DFT results

DFT-r2SCAN gives Pd2PtCu3 in Cmmm a mean net atomic charge of Pd from Bader analysis of -0.23 e, a mean net atomic charge of Pt from Bader analysis of -0.47 e and a mean net atomic charge of Cu from Bader analysis of 0.31 e.
r2SCAN+rVV10 gives Ba2AuSe in Pmmn (temperature: 300 K) (remark: metallic, and in good metals electrons carry most of the heat; the lattice part leaves out scattering by electrons, so may be too high) a lattice thermal conductivity along the a axis within a single 100 nm grain of 1.8 W/(m·K), a κL along b in a single 100 nm grain of 2.6 W/(m·K) and a lattice thermal conductivity along the c axis within a single 100 nm grain of 1.6 W/(m·K).
DFT-r2SCAN gives Na4MoO2N2 in P-1 a Vzz at the Mo nucleus of 4.84 ×10²¹ V/m², a ηQ(Mo) of 0.48, a magnitude of CQ(Mo) of 2.57 MHz and a maximum molybdenum nuclear quadrupole resonance (NQR) frequency of 0.741 MHz.
DD-RSH-CAM gives As vacancy in LaZn3As3 in Pnma (site 4c at 0.14 0.25 0.57) (remark: further charges may be stable) a (+/0) CTL above the VBM of 0.32 eV and a (+/0) CTL below the CBM of 0.00 eV.
DFT-r2SCAN predicts that Sc4Pd3Sn in R-3m has a DOS(EF) (with SOC) of 0.65 per eV per atom.
r2SCAN+rVV10 with HSE06 band edges gives the NbIr3(110)/ScVO4(101) interface (remark: this method failed a lab check: a barrier's change between two metals on one substrate) an n-type SBH of 0.302 eV and a p-type SBH of 3.84 eV.
r2SCAN+rVV10 and r2SCAN predicts that SrGe3Se4 in Pm (remark: signs depend on the cell's orientation) has an e31 coefficient of 0.40 C/m², an e32 coefficient of -0.23 C/m², an e33 coefficient of -0.69 C/m² and an e35 coefficient of -0.19 C/m².
DFT-r2SCAN predicts that NiRh4Ir5 in P4/mmm has a DOS(EF) (with SOC) of 1.07 per eV per atom and a SOC-corrected cohesive energy of 5.77 eV atom⁻¹.
HSE06+D3 gives CO2-III a calculated smallest direct gap of 8.79 eV, a density ρ of 1.58 g/cm3 and an energy above the convex hull of competing phases of 7 meV atom⁻¹. Experimentally, CO2 (solid, Pa-3) has a density of 1.6 g/cm³.
DFT-r2SCAN predicts that Sc2Ni2Cu in Immm has a bulk modulus of 122 GPa.
r2SCAN+D4 predicts that tetragonal CdP2 has a calculated VBM–CBM gap of 1.65 eV. Experimentally, CdP2 (P43212) has a band gap of 2.02 eV (single crystal, 293 K).
DFT-r2SCAN predicts that Zr4CoAu in P4/mcc has a DOS(EF) (with SOC) of 1.02 per eV per atom.
DFT-r2SCAN predicts that Ra2OsO5(OH) in Cm has a spacing between the uppermost valence band and the next one of like spin of 1.55 eV.
r2SCAN+rVV10 gives AuSn(10-11) deposited on NiB(010) a work per unit area to separate the interface into two free surfaces of 2.05 J/m^2 and a shortest interatomic distance across the interface of 2.20 Å.
DFT-r2SCAN gives γ-Li2BeSiO4 a K/G of 1.65, a longitudinal speed of sound of 8.86 km/s, a S-wave velocity VS of 5.13 km/s, an average elastic wave velocity vm of 5.69 km/s, a θ_Debye of 815 K and an amorphous limit of the lattice thermal conductivity of 2.5 W/(m·K).
r2SCAN+U predicts that Ba2CuUO6 in I4/mmm has a n(Ba 5p) per atom summed over filled states of 5.9, a centroid of the occupied Ba 5p PDOS (E_VBM = 0) of -11.58 eV, a n(Cu 3d) per atom summed over filled states of 9.2, a centroid of the occupied Cu 3d PDOS (E_VBM = 0) of -3.55 eV, a n(U 6d) per atom summed over filled states of 1.9 and a centroid of the occupied U 6d PDOS (E_VBM = 0) of -3.74 eV.
r2SCAN + SOC gives holes in Zn2SiSe4 in I-42m a thermopower at 600 K for a doping level of 1e+18 cm⁻³ of 769 μV K⁻¹, a thermopower at 600 K for a doping level of 1e+19 cm⁻³ of 571 μV K⁻¹, a thermopower at 600 K for a doping level of 1e+20 cm⁻³ of 375 μV K⁻¹ and a thermopower at 600 K for a doping level of 1e+21 cm⁻³ of 188 μV K⁻¹.
DFT-r2SCAN predicts that CaIrGaAl in C2/m has a DOS(EF) (with SOC) of 0.46 per eV per atom.
DFT-r2SCAN gives sulfoapatite Ba10(PO4)6S a dν/dP of the highest-wavenumber mode of 6.6 cm-1/GPa, a Grüneisen parameter of the highest-frequency mode of 0.40, a lowest mode Grüneisen constant from 50 cm-1 upwards of 0.1 and a B0 of 66 GPa.
r2SCAN+U gives TlNp2Cl7 in C2/m a net magnetic moment μ of 0.80 μB/atom.
r2SCAN+DMFT at 600 K with J = 1 eV and a fixed double counting, paramagnetic gives FeCoB in Fmmm (j: 1.0, double counting: fixed, bands: r2scan, kelvin: 600) a band gap of the paramagnetic state from DMFT of 0.0 eV, a largest long-lived local moment of the paramagnet along a single axis from dynamical mean-field theory of 1.31 Bohr magnetons and a largest equal-time local moment along one axis in DMFT of 2.14 Bohr magnetons.
DFT-HSE06 gives the NaAgIn2Te4(100) surface in I-42m (film thickness 6.4 Å) a calculated smallest direct gap of 1.639 eV.
r2SCAN+rVV10 gives C7H6AgI2NS in P21/c a Vzz at the S nucleus of 16.8 ×10²¹ V/m², a ηQ(S) of 0.52, a magnitude of CQ(S) of 28.2 MHz and a maximum sulfur nuclear quadrupole resonance (NQR) frequency of 14.7 MHz.
DFT-PBEsol gives the EuIn2Ir4Ge4(001) surface in I-42m (film thickness 8.7 Å) an electronic density of states near the Fermi level (within about 0.2 eV) of 0.992 states/eV per atom, a spin polarisation near the Fermi level of 47.50 % and a max. atomic spin moment ms of 6.745 Bohr magnetons.
DFT-r2SCAN predicts that the NbSi2/InP(001) contact has an interface energy E_int of 1.30 J/m^2.
DFT-r2SCAN predicts that Sc3TaRh4 in P4/mmm has a dip position in the reflection spectrum of 480 nm and a R at the reflectance dip of 34 %.
DFT-r2SCAN gives Mg4PtAu in P4/mmm a heat of formation of -0.55 eV atom⁻¹.
DFT-r2SCAN gives Ba2LaTeO6 in C2/m a net magnetic moment μ of 0.05 μB/atom.
DFT-r2SCAN gives Sc7Rh2Te2 in Imm2 a n(Sc 3d) per atom summed over filled states of 1.8, a scandium 3d band centre (filled states only, Fermi level at zero) of -1.74 eV, a n(Rh 4d) per atom summed over filled states of 8.4, a rhodium 4d band centre (filled states only, Fermi level at zero) of -2.81 eV, a n(Te 5s) per atom summed over filled states of 1.7 and a tellurium 5s band centre (filled states only, Fermi level at zero) of -12.50 eV.
DFT-r2SCAN predicts that CeTiGe in I4/mmm has a d ln M/d ln V of 0.32 and a bulk modulus −V(∂P/∂V) of 73.1 GPa.
HSE06 + SOC predicts that free carriers (electrons) in LiBaAlF6 in P21/c has a (S²σ/τ)_max at T = 300 K of 3.1 ×10¹⁰ W/(m K² s), a (S²σ/τ)_max at T = 600 K of 8.6 ×10¹⁰ W/(m K² s) and a (S²σ/τ)_max at T = 900 K of 15 ×10¹⁰ W/(m K² s).
DFT-r2SCAN gives Ti4Ru5Zn in P4/mmm a Ti 3d PDOS at EF (states/eV/Ti atom) of 0.35, a Ru 4d PDOS at EF (states/eV/Ru atom) of 0.34 and a Zn 3d PDOS at EF (states/eV/Zn atom) of 0.033.